zircon-type LuPO4 (I41/amd): theory against experiment

Young's modulus: calculated: PBE0 189 GPa; PBEsol 187.7 GPa; vdW-DF2 175 GPa; HSE06 188 GPa; r2SCAN 197 GPa; r2SCAN+rVV10 200 GPa; r2SCAN+D3 200 GPa; optB88-vdW 187 GPa; BEEF-vdW 170 GPa; BLYP 170 GPa; SCAN 202 GPa; optB86b-vdW 187 GPa; PBE 174 GPa; LDA 204 GPa | expt.: 192.1 GPa (Hill average of elastic constants measured by Brillouin scattering)
Formation energy: calculated: optB86b-vdW -3.136 eV/atom; PBE0 -3.15 eV/atom; r2SCAN -3.261 eV/atom; MACE-MPA-0+D3(BJ) (machine-learned potential) -3.313 eV/atom; HSE06 -3.14 eV/atom; optB88-vdW -3.19 eV/atom; r2SCANh -3.298 eV/atom; AM05 -3.108 eV/atom; PBEsol -3.103 eV/atom; PBE -2.96 eV/atom; vdW-DF-cx -3.091 eV/atom; r2SCAN0 -3.347 eV/atom; PBE+D3 -3.035 eV/atom; LDA -3.325 eV/atom | expt.: -1956 kJ/mol, or -3.378 eV/atom (formation enthalpy, powder, 298.15 K, oxide-melt solution calorimetry)
Heat capacity at 300 K: calculated: r2SCAN, quasi-harmonic to first order, at constant pressure, with the electrons' part, if any 99.6 J/(K mol LuPO4); PBEsol, quasi-harmonic to first order, at constant pressure 101.4 J/(K mol LuPO4); PET-OMAD-S (machine-learned potential) 104 J/(K mol LuPO4); PBEsol 101 J/(K mol LuPO4); r2SCAN 99.12 J/(K mol LuPO4) | expt.: 99.72 J/(mol K) (heat capacity, 298.15 K, fit to adiabatic and drop calorimetry)
Entropy at 300 K: calculated: PBEsol 99.42 J/(K mol LuPO4); PET-OMAD-S (machine-learned potential) 110.9 J/(K mol LuPO4); r2SCAN 96 J/(K mol LuPO4) | expt.: 99.72 J/(mol K) (standard entropy, 298.15 K, adiabatic calorimetry)
C44: calculated: BEEF-vdW 76 GPa; LDA 87 GPa; PBE0 83.4 GPa; r2SCAN 86.6 GPa; PBEsol 81.57 GPa; vdW-DF-cx 82.6 GPa; HSE06+D3 87.6 GPa; B3LYP 80.9 GPa; HSE06 83.2 GPa; MS2 83.7 GPa; r2SCAN+D4 88.1 GPa; r2SCAN+D3 88.1 GPa; r2SCAN+rVV10 88.4 GPa; PBE 76.4 GPa | expt.: 84.6 GPa (Brillouin scattering)